Computed values

NbNiRhZn (#119) by DFT-r2SCAN -> volume 13.7 Å³ per atom
Hf3TiO8 (#12), ε_biax = -0.8% in the (001) plane by DFT-r2SCAN -> volume 11.9 Å³ per atom
YPd14Sn (#123) by DFT-r2SCAN -> volume 15.7 Å³ per atom
C34H42N6NiS4 (#2), at a pressure of 3 GPa by r2SCAN+D3(BJ) -> volume 8.4 Å³ per atom [experimental value: C34H42N6NiS4 (P-1) at ambient pressure: volume = 10.96 Å³/atom (296 K, diffraction)]
orthorhombic SrHfO3 (#62) by DFT-PBEsol -> volume 13.5 Å³ per atom
MnI3 (#193) by rev-vdW-DF2 -> volume 33.5 Å³ per atom
Hf3Mo (#71) by r2SCAN+SOC -> volume 20.3 Å³ per atom
RhPtP (F-43m) by DFT-r2SCAN -> volume 14.6 Å³ per atom
Cu3HfO5 (#2) by r2SCAN+U -> volume 10.8 Å³ per atom
TiRh3 (Pm-3m) by DFT-PBEsol -> volume 13.7 Å³ per atom [experimental value: volume = 13.96 Å³/atom (diffraction)]
Fe4Pt5Al (P4/mmm) by DFT-r2SCAN -> volume 14.0 Å³ per atom
CaAgSn2S4 (#10) by DFT-r2SCAN -> volume 22.4 Å³ per atom
CoSi (#62) by DFT (LDA) -> volume 11.0 Å³ per atom
MgB2O4 (C2/c) by DFT-r2SCAN -> volume 7.8 Å³ per atom
Ni3Al (Fm-3m) by rev-vdW-DF2 -> volume 11.2 Å³ per atom
Cu2ZnHfS2Te2 (#42), at a pressure of 4 GPa by mBEEF -> volume 22.3 Å³ per atom